Calculated properties

| Crystal | Space group | System | Functional | Result | expt. |
|---|---|---|---|---|---|
| trigonal LiBF₄ | No. 152 | - | r2SCAN meta-GGA | incompressibility 11 GPa | - |
| trigonal Hf₄S₂Se₃Te₃ | No. 156 | neutral Te_Se center (site 2 of 3), periodic cell with 36 atoms | optB88-vdW | DOS near EF (about ±0.4 eV) 0.212 states/eV per atom | - |
| rhombohedral ZrNb₆ | No. 166 | - | r2SCAN meta-GGA | theoretical E_gap 0.00 eV | ZrNb6 (phase not stated): band gap 0 eV (a metal, no gap) |
| trigonal Cd₃Se₂Te | No. 164 | - | DFT (PBEsol) | incompressibility 66 GPa | - |
| double perovskite Ca2MnReO6 | P21/c | - | r2SCAN+rVV10 | mean atomic volume 11.5 Å³ per atom | - |
| tetragonal RuCuTi₂ | No. 123 | - | DFT (PBEsol) | DOS near EF (about ±0.2 eV) 0.941 states/eV per atom; average Fermi velocity 2.729 10⁵ m/s; Voigt–Reuss–Hill shear modulus 67.76 GPa; Young's modulus (Voigt–Reuss–Hill average) 180.9 GPa; C11 285.7 GPa; C12 147.5 GPa | - |
| half-Heusler LiMgP | F-43m | - | HSE06 hybrid DFT | theoretical direct band gap 3.30 eV | - |
| hexagonal GdPtSn | No. 189 | - | r2SCAN meta-GGA | ρ 11.84 g/cm^3; atomization energy per atom 5.46 eV/atom; density of states at the Fermi level 0.29 per eV per atom | - |
| orthorhombic InAlP₂ | No. 33 | - | r2SCAN+rVV10 | ρ 3.72 g/cm^3; ΔE vs. competing phases 2 meV/atom; atomization energy per atom 3.91 eV/atom | - |
| rhombohedral Rb₃Mn₂OsH₉ | No. 166 | - | r2SCAN+rVV10 | ρ 4.38 g/cm^3; ΔE vs. competing phases 23 meV/atom; atomization energy per atom 2.85 eV/atom | - |
| stishovite (SiO₂) | No. 136 | under uniaxial strain of -1% in the [110] direction | BKS (force field) | mean atomic volume 7.6 Å³ per atom | unstrained SiO2 (P42/mnm): volume 7.77 Å³/atom (300 K, diffraction) |
| orthorhombic BeAl₂S₄ | No. 62 | - | r2SCANh | theoretical E_gap 3.67 eV | - |
| orthorhombic KLiTa₂O₆ | No. 25 | under uniaxial strain of +1.6% in the [010] direction | DFT (PBE) | strain-induced change in total energy 3.033 meV/atom; uniaxial stress (+ tensile, − compressive) 4.869 GPa | - |
| monoclinic K₅Mo₁₁O₃₁ | No. 6 | - | r2SCAN+U | E_form -2.03 eV/atom | - |
| hexagonal LaBeGe | No. 187 | - | r2SCAN meta-GGA | magnetization M 0.25 μB/atom | - |
| La4Pb3 | I-43d | - | r2SCAN meta-GGA | magnetization M 0.00 μB/atom | - |
| monoclinic Bi₂CuO₄ | No. 15 | - | r2SCAN+rVV10 | mean atomic volume 15.1 Å³ per atom | Bi2CuO4 (P4/ncc): volume 14.96 Å³/atom (75 K, diffraction) |
| tetragonal SrRh₂Ge₂ | No. 139 | - | r2SCAN meta-GGA | ρ 7.64 g/cm^3; ΔE vs. competing phases -110 meV/atom; atomization energy per atom 4.94 eV/atom; density of states at the Fermi level 0.27 per eV per atom | - |
| trigonal Al₃PAs₂ | No. 156 | at 4 gigapascals | DFT (PBEsol) | static εr 10.8 | - |
| rhombohedral AgGa₂O₄H | No. 166 | - | r2SCAN+rVV10 | theoretical E_gap 1.92 eV | - |
| monoclinic RuReBr₂Cl₄ | No. 12 | - | r2SCAN+rVV10 | theoretical direct band gap 0.49 eV | - |
| monoclinic Ca(IO₃)₂ | No. 14 | - | r2SCAN+rVV10 | magnetization M 0.00 μB/atom | - |
| cubic Na₂PdH₆ | No. 225 | - | r2SCAN meta-GGA | H Bader charge -0.30 e | - |
| trigonal InGa₇Se₈ | No. 156 | - | PET-OMAD-S+D3(BJ) (machine-learned potential) | incompressibility 38 GPa | - |